## CoDySi<sub>3</sub> (I4mm, No. 107)
MACE-MPA-0 (machine-learned potential) results
volume: 16 Å³ per atom

## RhFe<sub>3</sub>Ta<sub>2</sub> (P6<sub>3</sub>/mmc, No. 194)
r2SCAN results
colour CIELAB (L*): 82
colour CIELAB (a*): 0.00
colour CIELAB (b*): 4
colour CIELAB (C*): 4

## Cr<sub>0.25</sub>Zr<sub>0.75</sub>N (Fm-3m, No. 225), disordered solid solution
r2SCAN results
mixing energy: 82.4 meV/atom
interaction parameter: 0.879 eV per shared site
density: 6.92 g/cm³
volume above Vegard's law: 2.3 %

## Cd5Se3Te2 (R3m), -1.5% uniaxial strain along [0001]
bond-order (force field) results
volume: 30 Å³ per atom

## AlV<sub>2</sub>Ta (P4/mmm, No. 123)
r2SCAN results
shear modulus: 94.2 GPa
Young's modulus: 233 GPa
Poisson ratio: 0.23
density: 8.31 g/cm³
hydrostatic bulk modulus: 146 GPa
universal anisotropy index: 0.69

## BaP<sub>10</sub> (Cmc2<sub>1</sub>, No. 36), Si<sub>P</sub>, Wyckoff site 4a, x = 0, y = 0.41, z = 0.22
r2SCAN with HSE06 band edges results
remark: further charges may be stable
transition level above valence band (+1/0): 0.70 eV
transition level below conduction band (+1/0): 1.24 eV
transition level above valence band (0/-1): 0.94 eV
transition level below conduction band (0/-1): 1.00 eV

## NbLi<sub>2</sub>O<sub>3</sub> (Immm, No. 71)
r2SCAN results
volume: 9 Å³ per atom

## Cu<sub>3</sub>CaS<sub>3</sub> (R-3, No. 148)
r2SCAN results
colour CIELAB (L*): 45
colour CIELAB (a*): 2
colour CIELAB (b*): -9
colour CIELAB (C*): 9

## Ruddlesden-Popper Ti<sub>2</sub>Ca<sub>3</sub>O<sub>7</sub>, P = 10 GPa
r2SCAN results
lattice constant a: 19.18 Å
lattice constant b: 5.316 Å
lattice constant c: 5.339 Å
density: 4.001 g/cm³
mean distance to the nearest neighbour: 2.004 Å
shortest distance from O to its first shell of neighbours: 1.908 Å
observed: Ti2Ca3O7 (Cmc21): a = 19.528 Å (single crystal, 300 K, synchrotron X-ray scattering, on the paper's own axes); Ti2Ca3O7 (Cmc21) at ambient pressure: density = 3.75 g/cm³ (annealed at 1200 C)

## β-Pt<sub>3</sub>Nb
r2SCAN results
formation energy: -0.7 eV per atom

## Cu(NO<sub>3</sub>)<sub>2</sub>·6H<sub>2</sub>O (P-1, No. 2)
r2SCAN+rVV10 results
gap slope with pressure: -0.9 meV/GPa
theoretical gap slope with log volume: 0.02 eV
theoretical least direct gap slope with log volume: 0.01 eV
hydrostatic bulk modulus: 22.9 GPa

## Hf7ZrO16 (P-1)
HSE06 results
theoretical band gap: 5.6 eV

## C<sub>12</sub>H<sub>11</sub>N<sub>3</sub>O<sub>2</sub> (P-1, No. 2)
r2SCAN+rVV10 results
elastic constant (C24): 0.5 GPa
elastic constant (C25): -2.6 GPa
elastic constant (C26): 0.5 GPa
elastic constant (C34): 2.4 GPa
elastic constant (C35): -2.4 GPa
elastic constant (C36): -5.2 GPa

## PdZr (Cmcm, No. 63)
r2SCAN results
states at the Fermi level: 0.51 per eV per atom

## BiAu<sub>7</sub>Sr<sub>2</sub> (P-4m2, No. 115)
r2SCAN results
volume: 24 Å³ per atom

## chalcopyrite ZnSiAs<sub>2</sub> (I-42d, No. 122), Al<sub>Si</sub>, at the chemical potential limit most favorable to the defect
r2SCAN with HSE06 band edges results
formation energy with Fermi level at valence band top (charge 0): 0.61 eV
formation energy with Fermi level at valence band top (charge -1): 0.64 eV

## AgTeSe (R3m, No. 160)
r2SCAN+rVV10 results
interband ε2 (3 eV): 7.9
interband ε2 (5 eV): 4.8

## Sn<sub>4</sub>As<sub>3</sub> (R-3m, No. 166)
r2SCAN+rVV10, corrected for spin-orbit coupling results
formation energy: -0.1 eV per atom

## PdY<sub>4</sub>TeSe<sub>2</sub> (P2/m, No. 10)
r2SCAN+rVV10 results
nearest neighbours (Y–Se): 2.83 Å
nearest neighbours (Y–Pd): 2.84 Å
nearest neighbours (Y–Te): 3.02 Å

## TlPS<sub>2</sub>Se<sub>2</sub> (C2, No. 5)
PBEsol results
remark: doubtful
electron effective mass: 0.19 electron masses

## (11-1)-oriented BiYO<sub>4</sub> surface (P2/c, No. 13)
r2SCAN results
surface ionization energy: 7.1 eV

## VHfSi<sub>2</sub>C<sub>4</sub> (P3m1, No. 156)
r2SCAN results
formation energy: -0.1 eV per atom

## Mg<sub>2</sub>SrRb<sub>3</sub>Cl<sub>9</sub> (P-3m1, No. 164)
r2SCAN+rVV10 results
energy above hull: 34 meV/atom
cohesive energy: 3.73 eV/atom
density: 2.85 g/cm³

## TaAs (I4<sub>1</sub>md, No. 109)
the RPA on formation and cohesion (on r2SCAN's orbitals) results
remark: from grey As
formation energy by the RPA: -0.64 eV per atom

## YCd4 (Pmma)
PBEsol results
density: 8.019 g/cm³
mean distance to the nearest neighbour: 2.925 Å
lattice constant a: 4.896 Å
lattice constant b: 3.418 Å
lattice constant c: 13.33 Å

## (0001)-oriented FeTaB surface (P-62m, No. 189), outermost layer Ta<sub>3</sub>B, subsurface Fe<sub>3</sub>B<sub>2</sub>
r2SCAN results
work function: 4.6 eV

## ThZnAsN (R-3m)
r2SCAN results
formation energy: -1.3 eV per atom

## (001)-oriented YS<sub>2</sub> surface (P2<sub>1</sub>/c, No. 14), slab thickness = 15.4 Å
LDA results
surface ionization energy: 5.4 eV

## Ag2AmBr8 (C2/m)
HSE06 results
theoretical band gap: 0.8 eV

## TiGeO4 (I-4m2)
r2SCAN results
isochoric specific heat at 298 K: 0.572 J/(g K)

## In<sub>2</sub>Ba<sub>4</sub>O (P2<sub>1</sub>/m, No. 11), N<sub>O</sub>, 1 in every 4 substituted
r2SCAN+SOC results
density of states within about 0.4 eV of the Fermi level: 0.713 states/eV per atom

## BaZn2(PO4)2 (R-3)
r2SCAN results
formation energy: -2.5 eV per atom